an optimally tuned hybrid (PBE-based) gives boron nitride (No. 194) a calculated optimally tuned hybrid-functional separation between the lowest direct gap and the fundamental gap of 0.49 eV, a tuned fraction of short-range exact exchange of 31.5 % and a spread of the Wannier function used for tuning of 1.31 Å².
r²SCAN+rVV10 predicts that Pnma TiSi(110) on Cmcm ZrSi2(001) has an ideal work of separation (W_sep) of 2.24 J/m², a shortest interatomic distance across the interface of 2.34 Å and a junction contact potential of -0.32 eV.
Measurements on CdTe (F-43m) at ambient pressure find a volume of 34.01 Å³/atom (diffraction). PBEsol predicts that wurtzite cadmium telluride (No. 186) (at 8 GPa) has a cell volume per atom of 29.8 Å³ per atom.
r²SCAN predicts that Pd5PtAg4 (P4/mmm) has a Pd 4d partial density of states at the Fermi level per eV per Pd atom of 0.62, a Pt 5d partial density of states at the Fermi level per eV per Pt atom of 1.27 and an Ag 4d partial density of states at the Fermi level per eV per Ag atom of 0.064.
r²SCAN predicts that ScZr12Al3 (P4/mmm) has a distance between nearest zirconium atoms of 3.08 Å, a minimum Zr–Al interatomic distance of 3.09 Å and a minimum Sc–Zr interatomic distance of 3.13 Å.
r²SCAN + SOC gives vanadium(II) bromide (No. 164) a V orbital moment for magnetization along [2 4 −1] of -0.006 μ_B.
r²SCAN gives a (101)-oriented L10 iron platinum surface (No. 123) an electron work function of 4.74 eV.
r²SCAN+rVV10 gives gallium bismuthide (No. 129) an average net Bader charge per Ga atom of 0.13 e and an average net Bader charge per Bi atom of -0.13 e.
r²SCAN predicts that Ti5AuGa2 (I4/mcm) has a calculated band-gap energy (incl. SOC) of 0.00 eV.
r²SCAN+rVV10 predicts that InSe5Sn4 (No. 71) has a mean Bader atomic volume of indium of 21.8 Å^3, a mean Bader atomic volume of tin of 23.3 Å^3 and a mean Bader atomic volume of selenium of 29.8 Å^3.
r²SCAN+U gives NaCoInF6 (P-31c) a hull distance of 23 meV/atom and a ρ_calc of 4.23 g/cm3.
PBEsol gives MgAuIn (F-43m) (remark: without LO-TO splitting) an ω_max(Γ) of 210 cm^-1.
r²SCAN+rVV10 with HSE06 band edges predicts that Fm-3m SrO(100) on R3m GeTe(11-20) has a band offset CBM(film) − CBM(substrate) of 3.45 eV.
r²SCAN predicts that Ba3Nb4O12 (No. 229) has a plasma energy ħω_p of 3.57 eV, a root-mean-square Fermi velocity of 5.84 ×10⁵ m/s and a ρ_0 × λ of 22.7 ×10⁻¹⁶ Ω m².
r²SCAN gives a (100)-oriented AlBaGaO4 surface (No. 5) a surface energy of 1.23 J/m².
r²SCAN+rVV10 with HSE06 band edges predicts that a Se_i center in SeTe2Zn3 (No. 9) (in the growth regime where the defect forms most readily) has a defect formation energy at the valence band maximum (q = +2) of 2.11 eV, a defect formation energy at the valence band maximum (q = +1) of 2.31 eV, a defect formation energy at the valence band maximum (q = 0) of 2.57 eV, a defect formation energy at the valence band maximum (q = -1) of 4.75 eV and a defect formation energy at the valence band maximum (q = -2) of 6.95 eV.
BEEF-vdW gives BPt6Ti2 (No. 225) a net magnetic moment μ of 0.31 μB per atom.
r²SCAN gives a (111)-oriented CuGaIrNi surface (No. 216) (Ga termination above Ir) an electron work function of 4.78 eV.
AM05 predicts that a neutral V_O center in BaFeO6Te (No. 149) (27-atom simulation cell) (remark: doubtful: the moment doesn't fit the electron count, so bands are partly filled on this k-mesh) has a net spin magnetization integrated over the cell of 6.827 μ_B and a largest single-site spin moment (m_max) of 2.783 μ_B.
r²SCAN+U shifted to the HSE06 gap predicts that AsCoO6Sr (No. 149) has a calculated onset energy in excess of the band gap E_g of 0.13 eV, a photon energy at which the direct absorption coefficient reaches 10 μm⁻¹ of 2.44 eV, a direct optical absorption coefficient α at λ = 589 nm of 0.00 per μm and an ideal solar cell efficiency for a 0.5 μm thick absorber with direct absorption only of 16.4 %.
Boltzmann transport with scattering in proportion to the density of states (r²SCAN's bands fitted to HSE06's, with spin-orbit coupling) predicts that ZnGaAlGeN4 (I-4) (temperature: 600, bands: hse06, doping: 21) has a S (p-type, 10²¹ cm⁻³, 600 K, 1/τ ∝ DOS) of 130 uV/K.
HSE06 gives the In 3d5/2 core level of As3In4P (No. 215) a binding energy relative to the valence band maximum of 441.26 eV.
BEEF-vdW gives Cu4Mo (No. 166) a density of electronic states g(E) within roughly 0.2 eV on either side of the Fermi level of 0.529 states/eV per atom.
r²SCAN+rVV10 predicts that cubic Y3Al5O12(110)/rhombohedral perovskite CsGeI3(11-20) has a shortest interatomic distance across the interface of 2.67 Å.